In experiments on ZrC (Fm-3m), the volume is 12.98 Å³/atom (298 K, diffraction).
Q: What does r2SCAN-L give for cubic zirconium carbide?
A: The volume is 13.0 Å³ per atom.

Q: What does rVV10 give for tetragonal V3Se2 (space group I4/mmm)?
A: The volume is 17.1 Å³ per atom.

Q: What does r2SCAN+rVV10 give for Cs2RbPaS4 (space group P2/m)?
A: The volume is 33.2 Å³ per atom.

Task: estimate the PET-OMat-S (machine-learned potential) result for orthorhombic Fe3Ni (space group Immm) (at 4 GPa).
Answer: volume 11.3 Å³ per atom

Q: What does PBEsol give for orthorhombic Nb3SiC (space group Cmcm)?
A: The volume is 14.1 Å³ per atom.

Q: What does SevenNet-l3i5 (machine-learned potential) give for trigonal Cu2Co7Ni (space group P3m1) (at 20 GPa)?
A: The volume is 10.1 Å³ per atom.

Q: What does PBEsol give for Ba6Re2N6O (space group R-3)?
A: The volume is 21.3 Å³ per atom.

Task: estimate the r2SCAN result for orthorhombic lanthanum hafnate (La2Hf2O7) (space group Cmc21).
Answer: volume 14.6 Å³ per atom